Calculated properties

r²SCAN+SOC run on wurtzite-derived Mg₂PN₃, holes finished: (S²σ/τ)_max at T = 300 K = 12 ×10¹⁰ W/(m K² s), (S²σ/τ)_max at T = 600 K = 37 ×10¹⁰ W/(m K² s), (S²σ/τ)_max at T = 900 K = 61 ×10¹⁰ W/(m K² s)
r2SCAN run on skutterudite Co2Ge3S3 (R-3) finished: average volume of cobalt atoms by Bader partitioning = 11.2 Å³, average volume of germanium atoms by Bader partitioning = 15.8 Å³, average volume of sulfur atoms by Bader partitioning = 19.3 Å³
r2SCAN run on PtAu₂ (P-3m1) finished: Drude plasma energy ħΩ_p = 7.06 eV, r.m.s. Fermi speed = 8.87 ×10⁵ m/s, ρλ = 9.04 ×10⁻¹⁶ Ω m², lowest Drude plasma frequency = 6.68 eV, plasma frequency along the direction where it is highest = 7.25 eV, resistivity scaling figure of merit ρλ for the best axis = 8.16 ×10⁻¹⁶ Ω m²
r2SCAN run on LaScP2 (P4/mmm) finished: density of states N(E) averaged over approximately EF ± 0.2 eV = 0.077 states/eV per atom
HSE06 run on a-Al–Si–O–N (24.5 at.% Al, 16.3 at.% Si, 38.4 at.% O and 20.7 at.% N) (remark: a learned potential made the glass) finished: theoretical band gap including tail states = 4.270 eV
r2SCAN run on NaGdPd₂F₈ (I422) finished: electron effective mass for density of states calculations = 2.3 m₀, effective density of states at the conduction band edge at 300 K = 9e+19 cm^-3, E(next same-spin CB) − E(lowest CB) = 0.37 eV, absolute energy difference between the majority- and minority-spin conduction band edges = 0.05 eV, hole effective mass = 16 m₀, m*_DOS,h = 16 m₀
r2SCAN run on CsPbPO4 (Pnma), at 300 K finished: a-axis κph within one 100 nm crystallite = 0.63 W/(m·K), κL along c in a single 100 nm grain = 0.49 W/(m·K)
r²SCAN with HSE06 band edges run on SrGeO₃ (P-1), C_O center, 2i site, fractional coordinates 0.31, 0.63, 0.67, growth regime where this defect forms most readily (remark: further charges may be stable) finished: formation energy at the VBM for charge state +4 = -4.70 eV, formation energy at the VBM for charge state +3 = -2.67 eV, formation energy at the VBM for charge state +2 = -1.46 eV, formation energy at the VBM for charge state +1 = 1.41 eV, formation energy at the VBM for charge state 0 = 4.33 eV, formation energy at the VBM for charge state -1 = 7.22 eV
r2SCAN run on NaMgBeF₅ (C2/c) finished: E_hull = 0.0 meV per atom, cohesive energy per atom = 4.90 eV/atom, mass density = 2.82 g/cm3
r2SCAN run on Ca4TeS3 (Pm-3m) finished: mass density = 3.11 g/cm3, energy relative to competing phases = 100 meV per atom, cohesive energy per atom = 4.66 eV/atom
r²SCAN+rVV10 run on BaZrS3 (Pm-3m) finished: ∂Eg/∂p = -18.2 meV/GPa, theoretical volumetric deformation potential of the energy gap = 1.46 eV, theoretical change in the smallest direct energy gap per unit volumetric strain = 2.07 eV, incompressibility K = 80.3 GPa
r²SCAN with HSE06 band edges run on ordered ZnSe₀.₂S₀.₈ (I-4m2), V_Zn center, 4e site (0, 0, 0.2) (remark: further charges may be stable) finished: (2+/0) thermodynamic transition level above the valence band edge = 0.37 eV, (2+/0) thermodynamic transition level below the conduction band edge = 2.67 eV, (-/2-) thermodynamic transition level above the valence band edge = 1.35 eV, (-/2-) thermodynamic transition level below the conduction band edge = 1.69 eV
HSE06 run on chalcopyrite CuInTe₂, under biaxial strain of +2% in the (001) plane finished: theoretical smallest valence-to-conduction band gap at the same k-point = 0.930 eV; vs experimental value: unstrained CuInTe2 (I-42d): band gap = 0.97 eV (single crystal, 293 K, absorption edge from transmission and reflection)
r2SCAN run on V5W4Mn (P4/mmm) finished: E_f = -0.1 eV/atom
r²SCAN+rVV10 run on amorphous Al57Si36Y7 oxide (remark: a learned potential made the glass) finished: Born effective charge averaged over Al atoms = 2.75 e, Born effective charge averaged over O atoms = -1.76 e, Born effective charge averaged over Si atoms = 3.18 e, Born effective charge averaged over Y atoms = 3.54 e
r2SCAN run on Li₂CdSb (Fm-3m) finished: N(EF) = 0.24 per eV per atom